Computed values

r²SCAN predicts that BaCa2O3 (space group P-3m1) has a net magnetic moment of 0.0 μB/atom.

r²SCAN+U gives ZrWO4 (space group I4_1/amd, #141) a highest phonon frequency of 694 cm-1, a mean phonon frequency of 381 cm-1, a Debye temperature of the mean phonon frequency of 730 K, a widest phonon gap of 0 cm-1, a zero point energy of 70.8 meV/atom and an isochoric specific heat at 298 K of 0.328 J/(g K).

r²SCAN+rVV10 predicts that C18H12Cl4 (space group P2_1/c, #14) has an energy above hull of 200 meV/atom, a cohesive energy of 5.08 eV/atom and a density of 1.61 g/cm³.

r²SCAN predicts that GaAl3N3Sb (space group Cm) (remark: doubtful: two programs disagree under PBEsol) has a density of states within about 0.2 eV of the Fermi level of 0.342 states/eV per atom.

r²SCAN predicts that TaZn3Ga3 (space group R-3m, #166) has a wavelength (dip in reflectance) of 660 nm and a reflectance (dip in reflectance) of 39 %.

r²SCAN+rVV10 gives CeYb3S6 (space group P2_1/m, #11) a site moments (Ce) of -0.40 μB.

r²SCAN gives Sr2Ir2In3Sn (space group Cm) a reflectance (450 nm) of 45 %, a reflectance (550 nm) of 46 %, a reflectance (633 nm) of 53 % and a reflectance (650 nm) of 55 %.

rVV10 predicts that Po3Se4S2 (space group P1, #1) has a bulk modulus of 33 GPa.

r²SCAN predicts that Fe5GaAl2 (space group I4/mmm, #139) has a mean Bader basin volume (Fe) of 14.1 Å³, a mean Bader basin volume (Ga) of 13.5 Å³ and a mean Bader basin volume (Al) of 8.1 Å³.

r²SCAN with HSE06 band edges gives a-Al2O3 with a crystalline HfC overlayer (remark: a learned potential made the glass; doubtful) a hole barrier of 3.92 eV.

r²SCAN+rVV10 predicts that LuPoBr (space group Pmmn, #59) has a field gradient Vzz (Lu) of 8.04 ×10²¹ V/m², a field gradient's asymmetry (Lu) of 0.25, a quadrupole coupling size (Lu) of 679 MHz, a highest NQR line (Lu) of 145 MHz, a field gradient Vzz (Po) of 11.1 ×10²¹ V/m² and a field gradient's asymmetry (Po) of 0.59.

r²SCAN gives SnPb3HgSe5 (space group Cm, #8) a formation energy of -0.5 eV/atom.

HSE06+SOC predicts that CB electrons in SnF4 (space group I4/mmm, #139) has a highest power factor over relaxation time (300 K) of 3.2 ×10¹⁰ W/(m K² s), a highest power factor over relaxation time (600 K) of 8.8 ×10¹⁰ W/(m K² s) and a highest power factor over relaxation time (900 K) of 16 ×10¹⁰ W/(m K² s).

r²SCAN predicts that HoCrO4Br (space group C2/m, #12) has a formation energy of -2.4 eV/atom.

PBEsol predicts that PbSnO3 (space group R-3) (+1.5% uniaxial strain along [1-100]) has a volume of 16 Å³/atom. As measured, unstrained PbSnO3 (Fd-3m) has a volume of 15.39 Å³/atom (diffraction).

r²SCAN+rVV10 gives NbPt2Se3 (space group P21/m) a states at the Fermi level per eV per atom of its element (Pt 5d) of 0.36, a states at the Fermi level per eV per atom of its element (Nb 4d) of 0.51 and a states at the Fermi level per eV per atom of its element (Se 4p) of 0.31.

r²SCAN+rVV10 gives Te6O11Cl2 (space group Cmcm, #63) a mean Bader basin volume (Te) of 16.1 Å³, a mean Bader basin volume (Cl) of 28.4 Å³ and a mean Bader basin volume (O) of 13.7 Å³.

r²SCAN gives Ba2MnWO8 (space group I-4) a shear modulus of 23 GPa and a Young's modulus of 61 GPa.

r²SCAN predicts that WPtCu (space group P4/nmm, #129) (biaxial ε_∥ = +2%, (110) plane) has a density of states within about 0.2 eV of the Fermi level of 0.448 states/eV per atom, an energy relative to the unstrained cell of 7.962 meV/atom and a mean in-plane stress, positive in tension of 4.179 GPa.

r²SCAN predicts that Ba4Au3Br (space group Cmmm, #65) has a states at the Fermi level of 0.31 per eV per atom.

r²SCAN+U predicts that V(SeO3)2 (space group P2_1/c, #14) (at a temperature of 300 K) has a lattice thermal conductivity of 4.3 W/(m K), an isotopically pure lattice thermal conductivity of 4.3 W/(m K), a lattice thermal conductivity in 100 nm grains of 3.1 W/(m K), a lattice thermal diffusivity of 2.1 mm²/s, an isochoric heat capacity of 2.04 MJ/(m³ K) and a heat capacity weighted anharmonic linewidth percent of frequency of 2.3.

r²SCAN+U predicts that MnPt3O6 (space group Cmmm, #65) (at a temperature of 600 K) has a lattice thermal conductivity (a) of 14 W/(m K), a lattice thermal conductivity (b) of 10 W/(m K) and a lattice thermal conductivity (c) of 18 W/(m K).

r²SCAN predicts that Ti6Rh5Cu (space group Immm) has a mean Bader basin volume (Ti) of 9.8 Å³, a mean Bader basin volume (Rh) of 20.3 Å³ and a mean Bader basin volume (Cu) of 15.2 Å³.

r²SCAN gives NiSi (space group P4/nmm, #129) a lowest optical phonon at the zone centre (negative if imaginary) of 196.1 cm⁻¹.